{"formula": "cubic H8N2ClF", "sg": "F-43m", "case": "at p = 2.5 GPa", "xc": "DFT (PBEsol)", "computed smallest valence-to-conduction band gap at the same k-point [eV]": 5.885}
{"formula": "tetragonal MgZr2TiN", "sg": "P4/mmm", "xc": "r2SCAN meta-GGA", "worst-axis resistivity scaling figure of merit ρ0 × λ [×10⁻¹⁶ Ω m²]": 23.9}
{"formula": "Ba2SrIr3O12", "sg": "Cm", "xc": "r2SCAN meta-GGA", "computed band gap [eV]": 0.00}
{"formula": "tetragonal Sc4TaRh5", "sg": "P4/mmm", "xc": "r2SCAN meta-GGA", "remark": "metallic, and in good metals electrons carry most of the heat", "Pugh's ductility index (B/G)": 3.30, "longitudinal speed of sound [km s⁻¹]": 4.87, "transverse speed of sound [km s⁻¹]": 2.26, "Debye sound velocity vD [km s⁻¹]": 2.55, "ΘD [K]": 298, "lower limit of lattice thermal conductivity [W/(m·K)]": 0.81}
{"formula": "alpha-Zn3(PO4)2", "observed": "volume = 12.80 Å³/atom (diffraction)", "xc": "r2SCAN meta-GGA", "volume per atom [Å^3/atom]": 12.9}
{"formula": "melt-quenched amorphous La2O3", "case": "V(O) defect, mean of the individual site values, EF at the valence band top, Δμ = 0 relative to the O2 molecule", "xc": "r2SCAN meta-GGA", "remark": "the same calculation in HSE06 failed its lab check; a learned potential made the glass", "E_f (q = +2) [eV]": -0.05, "E_f (q = +1) [eV]": 2.75, "E_f (q = 0) [eV]": 6.07, "E_f (q = -2) [eV]": 13.24}
{"formula": "cubic HfScIr2", "sg": "Fm-3m", "xc": "DFT (PBEsol)", "electronic DOS in a window of about ±0.2 eV centered on the Fermi energy [states/eV per atom]": 0.776, "mean Fermi speed [10⁵ m/s]": 4.920}
{"formula": "monoclinic Na2GeS3", "sg": "P21/c", "xc": "r2SCAN meta-GGA", "CB effective mass me* at 4° from the a* direction [m₀]": 0.60, "electron effective mass me* along the b direction [m₀]": 0.62, "electron effective mass at 4° from the c axis [m₀]": 0.76}
{"formula": "monoclinic Ga2O3", "sg": "C2/m", "case": "interstitial titanium (Ti(i)) diffusion, β-phase, q = +4", "xc": "HSE06 hybrid DFT", "migration barrier Em in the [0 0 1] direction [eV]": 0.86}
{"formula": "rhombohedral RbLaPo2", "sg": "R-3m", "xc": "HSE06 hybrid DFT", "computed smallest direct gap [eV]": 2.56, "computed band gap with SOC [eV]": 1.14, "computed minimum direct band gap with spin-orbit coupling [eV]": 1.91}
{"formula": "Ti3NbSe3Te5", "sg": "P3m1", "xc": "HSE06 hybrid DFT", "electronic DOS in a window of about ±0.4 eV centered on the Fermi energy [states/eV per atom]": 0.228}
{"formula": "monoclinic Sr4Te2SeS", "sg": "P2/m", "xc": "r2SCAN+rVV10", "E_form [eV per atom]": -2.21}
{"formula": "orthorhombic Tl2CuNbS4", "sg": "Fddd", "xc": "r2SCAN+rVV10", "Vzz at the Tl nucleus [×10²¹ V/m²]": 3.01, "EFG asymmetry (Tl)": 0.29, "Vzz at the Cu nucleus [×10²¹ V/m²]": -1.41, "EFG asymmetry (Cu)": 0.76, "absolute value of eQV_zz/h at the copper nucleus [MHz]": 7.48, "highest nuclear quadrupole resonance frequency of copper [MHz]": 4.08}
{"formula": "tetragonal SrMg9Ag2", "sg": "I41/amd", "xc": "r2SCAN meta-GGA", "volume per atom [Å^3/atom]": 23.4}
{"formula": "orthorhombic Si2CN4", "sg": "Aea2", "case": "-3% (010) biaxial strain", "xc": "r2SCAN meta-GGA", "remark": "doubtful", "directional harmonic mean hole mass ⟨1/mh*⟩⁻¹ [m₀]": 2.217}
{"formula": "triclinic VN3S2Cl2", "sg": "P-1", "xc": "r2SCAN+rVV10", "formation energy relative to the convex hull [meV per atom]": 325, "cohesive energy Ec [eV per atom]": 3.91, "volumetric mass density [g/cm³]": 2.52}